## La3YSe6 (Pnnm)
r2SCAN+rVV10 results
energy above hull: 0.0 meV/atom
cohesive energy: 5.65 eV/atom
density: 5.92 g/cm³

## BaCrH6Rb (F-43m, cubic)
r²SCAN results
energy above hull: 0.0 meV/atom
cohesive energy: 2.66 eV/atom
density: 3.41 g/cm³

## CsF3Na (C2/m, monoclinic)
r²SCAN results
energy above hull: 74 meV/atom
cohesive energy: 3.22 eV/atom
density: 3.65 g/cm³

## Ce3Rb4S8Y (R-3m, rhombohedral)
r2SCAN+rVV10 results
energy above hull: 5 meV/atom
cohesive energy: 4.97 eV/atom
density: 3.97 g/cm³

## Br2Mn2Se (R-3m, rhombohedral)
r2SCAN+rVV10 results
energy above hull: 14 meV/atom
cohesive energy: 3.61 eV/atom
density: 4.89 g/cm³
observed: Br2Mn2Se (phase not stated): density = 3.92 g/cm³ (yellow-grey form, before heating to 100 C)

## zircon-type praseodymium vanadate
r²SCAN results
remark: 4f levels left out
energy above hull: 0.0 meV/atom
density: 4.77 g/cm³
observed: density = 4820 kg/m³

## ruthenium ditelluride (Pa-3, cubic)
r²SCAN results
energy above hull: 11 meV/atom
cohesive energy: 4.00 eV/atom
density: 8.85 g/cm³
formation energy with spin-orbit coupling: -0.375 eV/atom
observed: density = 9.066 g/cm³ (pyrite), formation enthalpy = -121.1 kJ/mol (powder, 298.15 K, Knudsen effusion mass spectrometry at 860-1030 K)

## K2BiInS4 (P2/m)
r2SCAN+rVV10 results
energy above hull: 22 meV/atom
cohesive energy: 3.45 eV/atom
density: 4.35 g/cm³
formation energy with spin-orbit coupling: -0.990 eV/atom

## alpha-NaFeO2-type HfN2Sr
r²SCAN results
energy above hull: 17 meV/atom
cohesive energy: 6.03 eV/atom
density: 8.56 g/cm³
formation energy with spin-orbit coupling: -1.596 eV/atom

## HfTeS4 (P2/m)
r2SCAN+rVV10 results
energy above hull: 72 meV/atom
cohesive energy: 4.44 eV/atom
density: 5.08 g/cm³
formation energy with spin-orbit coupling: -0.848 eV/atom

## BaCa3Sr (Cmcm, orthorhombic)
r²SCAN results
energy above hull: 30 meV/atom
cohesive energy: 1.99 eV/atom
density: 2.31 g/cm³

## Ba2PaRb3Te6 (C2/m, monoclinic)
r2SCAN+rVV10 results
energy above hull: 0.0 meV/atom
cohesive energy: 3.94 eV/atom
density: 4.98 g/cm³
formation energy with spin-orbit coupling: -1.544 eV/atom

## O6SnTeTl2 (P-31c, trigonal)
r2SCAN+rVV10 results
energy above hull: 0.0 meV/atom
cohesive energy: 4.10 eV/atom
density: 7.25 g/cm³
formation energy with spin-orbit coupling: -1.286 eV/atom

## LiNbO3-type MgTiO3 (R3c)
r²SCAN results
energy above hull: 21 meV/atom
cohesive energy: 6.20 eV/atom
density: 3.92 g/cm³
observed: MgTiO3 (R-3): density = 3.91 g/cm³ (298 K)

## C13H9Cu2IN4 (P21/m, monoclinic)
r2SCAN+rVV10 results
energy above hull: 230 meV/atom
cohesive energy: 5.14 eV/atom
density: 2.56 g/cm³
formation energy with spin-orbit coupling: 0.038 eV/atom

## K2Pt3US6 (Fmmm)
r²SCAN results
energy above hull: 6 meV/atom
cohesive energy: 4.64 eV/atom
density: 6.21 g/cm³
formation energy with spin-orbit coupling: -1.137 eV/atom

## TlFe2PdBr8 (Cm)
r2SCAN+U+rVV10 results
energy above hull: 98 meV/atom
density: 4.86 g/cm³
formation energy with spin-orbit coupling: -0.598 eV/atom

## Ag3At2Cl (Imm2, orthorhombic)
r2SCAN+rVV10 results
energy above hull: 54 meV/atom
density: 7.51 g/cm³
formation energy with spin-orbit coupling: -0.211 eV/atom

## α-LAH (P21/c, monoclinic)
r²SCAN results
energy above hull: 28 meV/atom
cohesive energy: 2.62 eV/atom
density: 0.94 g/cm³
observed: cohesive energy = 1472.7 kJ/mol, or 2.5439 eV per atom (standard enthalpy of atomisation at 298 K), density = 0.917 g/cm³ (relative density)

## K3LaSb2Te6 (C2/m, monoclinic)
r2SCAN+rVV10 results
energy above hull: 10 meV/atom
cohesive energy: 3.28 eV/atom
density: 4.82 g/cm³
formation energy with spin-orbit coupling: -0.970 eV/atom

## Ir2O12Y5 (C2/m, monoclinic)
r²SCAN results
energy above hull: 9 meV/atom
cohesive energy: 6.50 eV/atom
density: 6.74 g/cm³
formation energy with spin-orbit coupling: -2.889 eV/atom
cohesive energy with spin-orbit coupling: 6.43 eV/atom

## K2MnTe2 (Ibam, orthorhombic)
r2SCAN+rVV10 results
energy above hull: 0.0 meV/atom
cohesive energy: 3.14 eV/atom
density: 3.64 g/cm³
formation energy with spin-orbit coupling: -1.066 eV/atom

## Ho2Li3NdTe6 (C2/m, monoclinic)
r2SCAN+rVV10 results
remark: 4f levels left out
energy above hull: 3 meV/atom
density: 6.07 g/cm³
formation energy with spin-orbit coupling: -1.505 eV/atom

## Al3AsSe3 (Cm, monoclinic)
r2SCAN+rVV10 results
energy above hull: 13 meV/atom
cohesive energy: 4.07 eV/atom
density: 3.86 g/cm³

## AgAlCr4Te8 (F-43m, cubic)
r2SCAN+rVV10 results
energy above hull: 0.0 meV/atom
cohesive energy: 3.43 eV/atom
density: 6.04 g/cm³
formation energy with spin-orbit coupling: -0.431 eV/atom

## CsF6TiV (Imma, orthorhombic)
r2SCAN+U results
energy above hull: 0.0 meV/atom
density: 3.87 g/cm³

## Sr2CeCrO6 (P21/c)
r2SCAN+U results
energy above hull: 71 meV/atom
density: 5.68 g/cm³

## AsIrTe (P21/c, monoclinic)
r²SCAN results
energy above hull: 7 meV/atom
cohesive energy: 4.58 eV/atom
density: 10.57 g/cm³
formation energy with spin-orbit coupling: -0.482 eV/atom
observed: AsIrTe (pyrite type, Pa-3): density = 11.19 g/cm³ (298 K, X-ray density)

## Li2TiS3 (C2/m)
r²SCAN results
energy above hull: 0.0 meV/atom
cohesive energy: 4.34 eV/atom
density: 2.66 g/cm³

## O22Sn5W8 (P63/m, hexagonal)
r²SCAN results
energy above hull: 6 meV/atom
cohesive energy: 6.04 eV/atom
density: 8.31 g/cm³
formation energy with spin-orbit coupling: -1.953 eV/atom

## K2S2SeV (P-1, triclinic)
r2SCAN+rVV10 results
energy above hull: 5 meV/atom
cohesive energy: 3.94 eV/atom
density: 2.70 g/cm³

## Mg4VO5 (I4/m)
r2SCAN+U results
energy above hull: 12 meV/atom
density: 3.99 g/cm³